[r2SCAN, quasi-harmonic to first order, at constant pressure, with the electrons' part, if any] RaBaPo2 (space group R-3m): r2SCAN isobaric heat capacity at 300 K = 100.8 J/(mol K)
[PET-OMAD-S (machine-learned potential)] alpha-quartz beryllium fluoride (BeF2): wavenumber of the lowest-lying optical phonon at the Brillouin zone centre (negative if imaginary) = 86.63 1/cm, orientation-averaged linear thermal expansion coefficient α_L(300 K) = 24.09 10⁻⁶/K, basal-plane linear expansion coefficient α_⊥ at 300 K = 21.84 10⁻⁶/K, c-axis coefficient of thermal expansion (CTE) at 300 K = 28.58 10⁻⁶/K, average Grüneisen parameter at 300 K = 0.569, C_p(300 K) = 51.27 J/(mol K) [experimental value: heat capacity = 51.81 J/(mol K) (298.15 K, evaluated compilation); BeF2 (amorphous): linear thermal expansion coefficient = 7.5 10⁻⁶/K (298 K), linear thermal expansion coefficient = 6.8 10⁻⁶/K (300 to 500 K, glass, below Tg); BeF2 (amorphous, vitreous): linear thermal expansion coefficient = 6.8 10⁻⁶/K (293 to 473 K)]
[DFT (PBEsol)] WRu2Al (space group Fm-3m): wavenumber of the lowest-lying optical phonon at the Brillouin zone centre (negative if imaginary) = 147.3 1/cm, orientation-averaged linear thermal expansion coefficient α_L(300 K) = 7.725 10⁻⁶/K, average Grüneisen parameter at 300 K = 2.309, C_p(300 K) = 96.12 J/(mol K), absolute entropy at 298.15 K = 125.96 J/(mol K)
[a learned potential, quasi-harmonic to first order, at constant pressure, on a structure that the potential relaxed and DFT didn't] Pt3In7 (space group Im-3m): molar heat capacity C_p at 300 K using a machine-learning force field = 247 J/(mol K)
[PBEsol with the coupling to phonons] B1 scandium monosulfide: γ = 4.09 mJ/(mol K²) [experimental value: Sommerfeld coefficient = 5.16 mJ/(mol K²) (below 9 K, from the specific heat, on a polycrystal)]
[PET-OMat corrected by r2SCAN, by thermodynamic integration] rhombohedral Sc₂Ni₃Be₁₄ (space group R3̄m): melting point = 1435 K, ΔH_fus (DFT-corrected potential) = 329 kJ/mol, ΔV_fus/V (interatomic potential with DFT correction) = 2.4 %
[DFT (PBEsol)] BaMg2Sb2 (space group C2/m): orientation-averaged linear thermal expansion coefficient α_L(300 K) = 13.03 10⁻⁶/K, average Grüneisen parameter at 300 K = 1.235, C_p(300 K) = 121.05 J/(mol K), absolute entropy at 298.15 K = 195.85 J/(mol K)
[r2SCAN+U, harmonic] orthorhombic Li₂CrO₃ (space group Immm): ω_upper/ω_lower of the lowest-lying phonon gap (r2SCAN+U, 1 if none) = 1, zero-point vibrational energy (ZPVE) calculated with r2SCAN+U = 73.7 meV/atom, S_vib (298 K, r2SCAN+U) = 87.0 J/(mol K), r2SCAN+U harmonic constant-volume heat capacity at 298 K = 109.8 J/(mol K)
[PBEsol, harmonic, at constant volume] trigonal BaTa₂O₆ (barium metatantalate) (space group P3̄1m): harmonic C_v(298 K) from PBEsol = 172.8 J/(mol K)
[DFT (PBEsol)] cubic IrAsSe (space group P2₁3): wavenumber of the lowest-lying optical phonon at the Brillouin zone centre (negative if imaginary) = 116.7 1/cm, orientation-averaged linear thermal expansion coefficient α_L(300 K) = 6.020 10⁻⁶/K, average Grüneisen parameter at 300 K = 1.453, C_p(300 K) = 69.36 J/(mol K), absolute entropy at 298.15 K = 84.69 J/(mol K)
[a learned potential, harmonic, at constant volume, on a structure that the potential relaxed and DFT didn't] hexagonal YNiPdAl₃ (space group P6̄m2), element: Y: harmonic heat capacity at 298 K by a learned potential = 136.2 J/(mol K)
[PET-OMAD-S (machine-learned potential)] hcp scandium (Sc): wavenumber of the lowest-lying optical phonon at the Brillouin zone centre (negative if imaginary) = 135.3 1/cm, orientation-averaged linear thermal expansion coefficient α_L(300 K) = 8.442 10⁻⁶/K, average Grüneisen parameter at 300 K = 0.731, C_p(300 K) = 23.98 J/(mol K), absolute entropy at 298.15 K = 34.72 J/(mol K) [experimental value: linear thermal expansion coefficient = 10.2 10⁻⁶/K (polycrystal, 295 K, CRC Handbook value), Grüneisen parameter = 1.17 (hcp, lattice part, thermal expansion and heat capacity), heat capacity = 25.6 J/(mol K) (298 K), standard entropy = 8.28 cal/(mol K) (α, 298 K)]